Calculated properties

I41md NbP(001) on P42/mnm ZnF2(100) by r²SCAN+rVV10 => shortest distance across 2.10 Å
Ag$_2$CuAsO$_4$ in P1, triclinic by DFT (r2SCAN) => strongest Raman line 176 cm-1, strongest Raman line percent of area 22, strongest Raman line efficiency 8500 ×10⁻⁹ per cm per sr, total Raman efficiency 39000 ×10⁻⁹ per cm per sr, mean electronic permittivity 6.28
Ca2ScRh4As3 in P-4m2 by DFT (r2SCAN) => bulk modulus 126 GPa
bixbyite In2O3 in Ia-3, Zn on In's site next to Zn on In's site by hybrid DFT (HSE06) => transition level above valence band (0/-2) 1.70 eV, transition level below conduction band (0/-2) 0.90 eV
ZrNbSb in Pnma, orthorhombic, (100) surface, film thickness 11.0 Å by PBEsol+DMFT => largest lasting moment of a d shell in the paramagnet 0.491 μB, largest instantaneous moment of a d shell 1.913 μB, mass enhancement of the quasiparticles 1.135
Fm-3m Co2FeAl(111) on R-3 CrCl3(0001) by r²SCAN+rVV10 with HSE06 band edges (remark: this method failed a lab check: a barrier's change between two metals on one substrate) => electron barrier 1.11 eV, hole barrier 2.80 eV
CsYCdF$_6$ in Imma, orthorhombic by hybrid DFT (HSE06) => calculated least direct gap 6.47 eV, calculated band gap with spin-orbit coupling 6.36 eV
Ta$_2$AlC MAX phase by DFT (r2SCAN) => shear modulus 129 GPa, Young's modulus 321 GPa, Poisson ratio 0.24, density 11.7 g/cm³, hydrostatic bulk modulus 208 GPa, universal anisotropy index 0.17; vs experiment: shear modulus 121 GPa (211 MAX phase), Young's modulus 292 GPa (polycrystal, experiment), Poisson's ratio 0.2 (211 MAX phase), density 11.46 g/cm³, bulk modulus 251 GPa (MAX phase)
interface between amorphous Ti$_{0.6}$Al$_{0.4}$O$_{1.31}$N$_{0.33}$ and 1L MoS$_2$ by r²SCAN with hybrid band edges (remark: a learned potential made the glass; this method failed its lab check) => electron barrier 0.739 eV, hole barrier 1.278 eV
KFeH$_4$P$_4$O$_{14}$ in P-1, triclinic by r²SCAN+U+rVV10 => rms displacement at 298 K (H, a) 0.152 Å, rms displacement at 298 K (H, b) 0.171 Å, rms displacement at 298 K (H, c) 0.155 Å, rms displacement at 298 K (P, a) 0.087 Å, rms displacement at 298 K (P, b) 0.091 Å, rms displacement at 298 K (P, c) 0.089 Å
hcp aluminum by PET-MAD-S 1.6 (machine-learned potential) => elastic constant C44 17.24 GPa, Poisson's ratio (Hill average) 0.343, longitudinal speed of sound in a polycrystal 6.714 km/s, transverse speed of sound in a polycrystal 3.281 km/s, elastic Debye temperature 435.3 K; vs experiment: Al (Fm-3m): transverse speed of sound 3.04 km/s (298 K); Al (phase not stated): Poisson's ratio 0.34 (polycrystal, 73 K, annealed), longitudinal speed of sound 6.42 km/s (rolled, isotropic), Debye temperature 428 K (limit as T approaches 0 K)
NaMnPaSe$_4$ in Imma, orthorhombic by r²SCAN+rVV10 => distance to the next valence band of its spin 0.00 eV
NaSnSbTe$_3$ in P3m1, trigonal by r²SCAN+rVV10 shifted to the HSE06 gap => refractive index at long wavelengths 4.64, electronic permittivity 21.5, refractive index at 589 nm 5.73, birefringence at long wavelengths 0.576, birefringence at 589 nm 0.146, onset of direct absorption at 1 per μm 0.95 eV
BaTiO3/La0.5Bi0.5ScO3 on La0.5Bi0.5ScO3(001) by a dielectric-dependent hybrid + spin-orbit coupling (remark: this method failed a lab check: barrier for electrons) => electron barrier from the first layer into the second 1.320 eV
Tl$_2$CeAcSe$_4$ in P2/m, monoclinic by r²SCAN+rVV10 => volume 32.4 Å³ per atom
ordered ZrTe$_{0.5}$S$_{1.5}$ in C2/m, monoclinic by r²SCAN+rVV10 => rms displacement along one axis at 0 K (Zr) 0.041 Å, rms displacement along one axis at 0 K (Te) 0.038 Å, rms displacement along one axis at 0 K (S) 0.051 Å